Calculations on monoclinic ordered SrCaMg0.5Cd0.5AsSb [Cm, no. 8] with DFT-r2SCAN (remark: doubtful) yield an effective mass of electrons of 0.18 m_e. With r²SCAN+rVV10, we obtain for monolayer BiOBr on a Ti3C2Cl2 electrode an unrelaxed work of adhesion of 0.229 J/m², an interlayer spacing at the contact of 3.286 angstrom, a WF of the contact of 4.523 eV and a vacuum level shift on adding the 2D layer of 0.167 eV. With r²SCAN+rVV10 with HSE06 band edges, we obtain for tetragonal CuGaTe2(110) on tetragonal Li2CN2(101) a VBM of CuGaTe2 relative to Li2CN2 of 1.23 eV and a CBM of CuGaTe2 relative to Li2CN2 of -2.49 eV. With AM05, we obtain for rhombohedral Au1 O2 Sb1 [R-3m, no. 166] (-3% biaxial (0001) strain at constant perpendicular cell length) an E_strain of 20.23 meV atom⁻¹ and a mean in-plane stress σ_∥ (positive = tensile) of -6.584 GPa. With optB88-vdW, we obtain for tetragonal Ge2 Nb1 Ru3(101) [P4/mmm, no. 123] (11.4 Å thin film) (remark: doubtful: it includes the strain energy of another functional's geometry) a γ_surf of 1.89 J/m². Calculations on Si_Mg in tetragonal ordered Mg0.5Hg0.5SiP2 [I-4, no. 82] with r²SCAN with HSE06 band edges yield a number of unpaired electrons per defect of charge +2 of 0.00, a number of unpaired electrons per defect of charge +1 of 1 and a number of unpaired electrons per defect of charge 0 of 0.00. With r²SCAN+rVV10, we obtain for amorphous Si0.7P0.3O2.15 (remark: a learned potential made the glass) a harmonic specific heat at 500 K of 0.962 kJ/(kg K) and a harmonic specific heat at 600 K of 1.03 kJ/(kg K). With r²SCAN+U+rVV10, we obtain for Ra2MnCl6 [P21/c] a u_rms(Ra) along a at 298 K of 0.135 angstrom, a b-axis RMS displacement of Ra at 298 K of 0.130 angstrom, an rms vibrational amplitude of radium in the c direction at 298 K of 0.128 angstrom, a u_rms(Mn) along a at 298 K of 0.136 angstrom, a b-axis RMS displacement of Mn at 298 K of 0.136 angstrom and an rms vibrational amplitude of manganese in the c direction at 298 K of 0.135 angstrom. Calculations on neutral V_Sr in orthorhombic Nb8 O14 Sr1 [Pbam, no. 55] (Sr-rich regime) with DFT-r2SCAN yield a formation energy E_f of 5.18 eV. With r²SCAN+rVV10, we obtain for monoclinic C9H13NO4 [Cc, no. 9] a NN H–O separation of 1.00 angstrom, a NN H–N separation of 1.02 angstrom, a NN C–H separation of 1.08 angstrom, a NN C–O separation of 1.27 angstrom and a distance between nearest carbon atoms of 1.38 angstrom. With DFT-r2SCAN, we obtain for VOs [Pm-3m] a real part ε_1 of the complex permittivity for 633 nm light of 12 and an absorptive part ε_2 of the complex permittivity for 633 nm light of 26. With r²SCAN + spin-orbit coupling, we obtain for electrons in Se2O5 [P21/c] a Seebeck coefficient α for a doping density of 1e+18/cm³ at 300 K of -664 μV/K, a Seebeck coefficient α for a doping density of 1e+19/cm³ at 300 K of -467 μV/K, a Seebeck coefficient α for a doping density of 1e+20/cm³ at 300 K of -273 μV/K and a Seebeck coefficient α for a doping density of 1e+21/cm³ at 300 K of -100 μV/K. Calculations on orthorhombic Ca3 Ni2 O7 [Cmc2_1, no. 36] with DFT-r2SCAN yield a convex hull distance ΔE_hull of 61 meV atom⁻¹, a cohesive energy of 5.03 eV per atom and a volumetric mass density of 4.48 g/cm^3. With r²SCAN+rVV10 with HSE06 band edges, we obtain for monolayer arsenene on ZrSiS (remark: this method failed a lab check: a barrier's change between two contacts, against spectra) a Schottky barrier height for electrons of 1.243 eV and a Schottky barrier height for holes of 0.862 eV. When Ba5 O21 Yb8 Zn4 (I4/m) is measured, the volume is 13.84 Å³/atom (diffraction). With DFT-r2SCAN, we obtain for tetragonal Ba5 O21 Yb8 Zn4 [I4/m, no. 87] a volume of 13.8 A^3/atom. With GW (G₀W₀@r²SCAN), we obtain for monoclinic Ba2BiSbO6 a calculated VBM–CBM gap of 3.21 eV. With DFT-r2SCAN, we obtain for tetragonal Hf5 Os1 Sb2 [I4/mcm, no. 140] a volume of 21.2 A^3/atom. Calculations on cubic Ba3 Mo4 O12 [Im-3m, no. 229] with r²SCAN+rVV10 yield a shear modulus G of 118 GPa and a modulus of elasticity of 294 GPa. Calculations on monoclinic C1 O4 Zr3 [P2_1/m, no. 11] with r²SCAN+rVV10 yield a volume of 12.1 A^3/atom. Calculations on Ti_Ta in tetragonal double perovskite barium yttrium tantalate with DFT-HSE06 (remark: further charges may be stable) yield a (+/-) thermodynamic transition level above the valence band edge of 1.06 eV, a (+/-) thermodynamic transition level below the conduction band edge of 4.00 eV, a (-/2-) thermodynamic transition level above the valence band edge of 4.83 eV and a (-/2-) thermodynamic transition level below the conduction band edge of 0.23 eV. Calculations on nitrogen diffusing interstitially in ordered ferroelectric Hf0.5Zr0.5O2 [Pc, no. 7] (q = +3) with DFT-HSE06 yield a migration barrier along [1 -1 0] of 1.25 eV. Calculations on hexagonal Ni20 P13 Y6 [P-6, no. 174] with DFT-r2SCAN yield a volume of 13.2 A^3/atom. With DFT-HSE06, we obtain for tetragonal Br4 Rb2 S1 [I4/mmm, no. 139] a calculated smallest direct gap of 3.184 eV, a Hill shear modulus of 5.17 GPa, a Hill Young's modulus E_H of 13.04 GPa, an elastic stiffness coefficient c11 of 16.55 GPa, an elastic stiffness coefficient c12 of 4.59 GPa and an elastic stiffness coefficient c13 of 5.64 GPa. With DFT-r2SCAN, we obtain for CuRu2O4 [Fd-3m] a volume of 11.0 A^3/atom. Calculations on PtSSe on HfSe2 with r²SCAN+rVV10 with HSE06 band edges (remark: this method failed a lab check: barrier for holes) yield a VBM of HfSe2 relative to PtSSe of 0.151 eV. With DFT-r2SCAN, we obtain for orthorhombic H5 Li1 Mg1 Na2 [Cmc2_1, no. 36] an effective mass of electrons of 0.88 m_e. With DFT-r2SCAN, we obtain for Mn4Co3 [R-3] an average Mn Bader charge of 0.37 e and an average Co Bader charge of -0.49 e. Calculations on the (111) surface of Sc2NiAs [P21/m] with r²SCAN+rVV10 yield a γ_surf of 1.36 J/m². With DFT-r2SCAN, we obtain for Ca2Mn2C3 [C2/m] a shear modulus G of 50.6 GPa, a modulus of elasticity of 130 GPa, a Poisson's ratio ν of 0.29, a volumetric mass density of 4.07 g/cm^3, a bulk modulus of 101 GPa and an elastic anisotropy index Aᵁ of 1.6. With r²SCAN+U, we obtain for spinel cobalt rhodite a convex hull distance ΔE_hull of 0.0 meV atom⁻¹ and a volumetric mass density of 7.04 g/cm^3. Calculations on O_F in monoclinic F5 Li1 Ti1 [C2/c, no. 15] (reduced coordinates (0, 0.93, 0.25), position 4e) with r²SCAN with HSE06 band edges (remark: further charges may be stable) yield a (2+/+) thermodynamic transition level above the valence band edge of 0.99 eV, a (2+/+) thermodynamic transition level below the conduction band edge of 5.38 eV, a (+/0) thermodynamic transition level above the valence band edge of 1.74 eV, a (+/0) thermodynamic transition level below the conduction band edge of 4.63 eV, a (0/-) thermodynamic transition level above the valence band edge of 2.65 eV and a (0/-) thermodynamic transition level below the conduction band edge of 3.72 eV. With r²SCAN+rVV10, we obtain for orthorhombic Ca3 Sc1 Te4 [Cmmm, no. 65] a calculated E_g (with SOC) of 0.00 eV.